KAcTe2 (space group Fm-3m)
functional: r2SCAN+rVV10
calculated Eg^dir: 1.22 eV

CaGaSi (space group #194)
functional: r2SCAN, for the best-conducting or the mean polarisation
remark: above a zero of ε1 at 0.94 eV that is too damped to count
lowest plasmon energy for the most conductive or the average polarisation: 13.70 eV

zinc-blende ZnS (space group F-43m)
functional: GGA-PBEsol
mean atomic volume: 19.2 Å³ per atom
experiment: volume = 19.84 Å³/atom (diffraction)

HfAuAl (space group #216)
functional: optB88-vdW
calculated smallest valence-to-conduction band gap at the same k-point: 0.681 eV

Al2AsSb (space group #115), biaxially strained by +1.5% in the (001) plane
functional: PBEsol on HSE06 bands + spin-orbit coupling
one-third of the trace of the electron mobility tensor at 300 K: 1374 cm² V⁻¹ s⁻¹
mean electron mobility in the plane of strain at 300 K: 1363 cm² V⁻¹ s⁻¹
electron mobility μ⊥ (perpendicular to the strained plane, T = 300 K): 1395 cm² V⁻¹ s⁻¹
μh (300 K, directional average): 277.1 cm² V⁻¹ s⁻¹
μp (∥ strained plane, avg., 300 K): 273.0 cm² V⁻¹ s⁻¹

Mg2B3N3Te2 (space group #150)
functional: HSE06+D3
mean atomic volume: 17.7 Å³ per atom

CaPb2P2 (space group #164)
functional: GGA-PBEsol
lowest zone-center optical phonon frequency (negative if imaginary): 44.21 cm-1

NbMo2Al (space group #40)
functional: r2SCAN+rVV10
density: 8.22 g/cm^3
decomposition energy (negative if stable): 4 meV atom⁻¹
cohesive energy per atom: 5.89 eV per atom
density of states at the Fermi level: 0.63 per eV per atom